{"compound": "Li3RhO4", "space_group": "Cmmm", "method": "SevenNet-l3i5 (machine-learned potential)", "remark": "not the ground state", "lowest optical phonon at the zone centre (negative if imaginary) [cm⁻¹]": 161.6}
{"compound": "Rh5Co", "space_group": "P-3m1", "method": "MACE-MPA-0 (machine-learned potential)", "lowest optical phonon at the zone centre (negative if imaginary) [cm⁻¹]": 72.23}
{"compound": "Cu4Fe2SiGeS8", "space_group": "Pm", "method": "DFT (r2SCAN)", "lowest optical phonon at the zone centre (negative if imaginary) [cm⁻¹]": 64.74}
{"compound": "AlBAsSb", "space_group": "R3m, rhombohedral", "method": "DFT (r2SCAN)", "remark": "metallic, and in good metals electrons carry most of the heat; the lattice part leaves out scattering by electrons, so may be too high", "lowest optical phonon at the zone centre (negative if imaginary) [cm⁻¹]": 67.92, "mean lattice thermal conductivity at 300 K [W/(m K)]": 13.15, "lattice thermal conductivity across the c axis at 300 K [W/(m K)]": 12.78, "lattice thermal conductivity along the c axis at 300 K [W/(m K)]": 13.91, "mean lattice thermal conductivity at 300 K with a single isotope of each element [W/(m K)]": 13.33}
{"compound": "Hf2SnSb3", "space_group": "P-4m2, tetragonal", "system": "+2.25% biaxial strain in the (100) plane", "method": "hybrid DFT (HSE06)", "lowest optical phonon at the zone centre (negative if imaginary) [cm⁻¹]": 47.88}
{"compound": "ordered Mg0.4Zn0.6S0.2Se0.8", "space_group": "R3m, rhombohedral", "system": "-1.6% biaxial strain in the (10-10) plane", "method": "PET-OMat-S (machine-learned potential)", "lowest optical phonon at the zone centre (negative if imaginary) [cm⁻¹]": 33.92}
{"compound": "cassiterite (SnO2)", "system": "at 15 GPa", "method": "DFT (PBEsol)", "lowest optical phonon at the zone centre (negative if imaginary) [cm⁻¹]": -54.40}
{"compound": "anatase TiO2", "space_group": "I41/amd, tetragonal", "method": "DFT (PBEsol)", "lowest optical phonon at the zone centre (negative if imaginary) [cm⁻¹]": 134.2, "mean lattice thermal conductivity at 300 K [W/(m K)]": 9.594, "lattice thermal conductivity across the c axis at 300 K [W/(m K)]": 11.36, "mean lattice thermal conductivity at 300 K with a single isotope of each element [W/(m K)]": 9.625, "observed": "TiO2 (I41/amd): thermal conductivity 13.9 W/(m K) (film, 345 nm, in the basal plane, 295 K, beam-offset time-domain thermoreflectance); TiO2 (anatase, I41/amd): thermal conductivity 5.7 W/(m K) (300 nm polycrystalline sputtered film, through-thickness, electrical conductivity below 3 S/m, pulsed light heating thermoreflectance)"}
{"compound": "NaBC", "space_group": "P63/mmc", "method": "DFT (LDA)", "lowest optical phonon at the zone centre (negative if imaginary) [cm⁻¹]": 162.2}
{"compound": "ordered Zn0.5Cd0.5Cl2", "space_group": "P2221, orthorhombic", "method": "DFT (PBEsol)", "lowest optical phonon at the zone centre (negative if imaginary) [cm⁻¹]": 25.64, "mean electronic relative permittivity": 2.983, "long-wavelength refractive index (mean over directions)": 1.727}
{"compound": "RuRhPtAl3", "space_group": "Amm2, orthorhombic", "system": "+1.5% biaxial strain in the (001) plane", "method": "PET-OMAD-S (machine-learned potential)", "lowest optical phonon at the zone centre (negative if imaginary) [cm⁻¹]": 109.5}
{"compound": "ordered Hf0.4Zr0.4Ti0.2Se2", "space_group": "R3m, rhombohedral", "method": "MACE-MPA-0 (machine-learned potential)", "lowest optical phonon at the zone centre (negative if imaginary) [cm⁻¹]": 28.41}
{"compound": "ZrTi2SSe5", "space_group": "P3m1, trigonal", "method": "rVV10", "lowest optical phonon at the zone centre (negative if imaginary) [cm⁻¹]": 23.42}
{"compound": "LiZn2GaSe4", "space_group": "I-42m, tetragonal", "method": "DFT (PBEsol)", "lowest optical phonon at the zone centre (negative if imaginary) [cm⁻¹]": 68.24, "mean electronic relative permittivity": 6.744, "long-wavelength refractive index (mean over directions)": 2.597}
{"compound": "Mg3Cu2In", "space_group": "P4/mmm, tetragonal", "system": "+1.5% biaxial strain in the (001) plane", "method": "DFT (PBEsol)", "lowest optical phonon at the zone centre (negative if imaginary) [cm⁻¹]": 63.41}
{"compound": "Pt6ZnSb", "space_group": "Fm-3m", "method": "hybrid DFT (HSE06)", "lowest optical phonon at the zone centre (negative if imaginary) [cm⁻¹]": -52.13}
{"compound": "Sn2TaS3Te3", "space_group": "P3m1, trigonal", "method": "rVV10", "lowest optical phonon at the zone centre (negative if imaginary) [cm⁻¹]": 14.95}
{"compound": "La4AsPCl4", "space_group": "C2/m, monoclinic", "method": "rVV10", "lowest optical phonon at the zone centre (negative if imaginary) [cm⁻¹]": 71.89}
{"compound": "Cu2In4SbPSe4", "space_group": "C222", "system": "on the lattice of Cu2In4SbPTe4", "method": "DFT (PBEsol)", "lowest optical phonon at the zone centre (negative if imaginary) [cm⁻¹]": 46.57}
{"compound": "KAlTe2", "space_group": "I4/mcm, tetragonal", "method": "DFT (r2SCAN)", "lowest optical phonon at the zone centre (negative if imaginary) [cm⁻¹]": 59.33, "mean lattice thermal conductivity at 300 K [W/(m K)]": 1.916, "lattice thermal conductivity across the c axis at 300 K [W/(m K)]": 0.840, "lattice thermal conductivity along the c axis at 300 K [W/(m K)]": 4.069, "mean lattice thermal conductivity at 300 K with a single isotope of each element [W/(m K)]": 1.939}
{"compound": "Pb6S5Se", "space_group": "C2/m, monoclinic", "method": "hybrid DFT (HSE06)", "lowest optical phonon at the zone centre (negative if imaginary) [cm⁻¹]": 15.38}
{"compound": "NbMo", "space_group": "Fd-3m", "method": "PET-OMAD-S (machine-learned potential)", "lowest optical phonon at the zone centre (negative if imaginary) [cm⁻¹]": 193.4}
{"compound": "In3Al3NP5", "space_group": "P3m1, trigonal", "method": "GFN1-xTB (tight binding)", "lowest optical phonon at the zone centre (negative if imaginary) [cm⁻¹]": 29.73}
{"compound": "Li3Ga", "space_group": "Fm-3m", "method": "DFT (r2SCAN)", "lowest optical phonon at the zone centre (negative if imaginary) [cm⁻¹]": 204.2}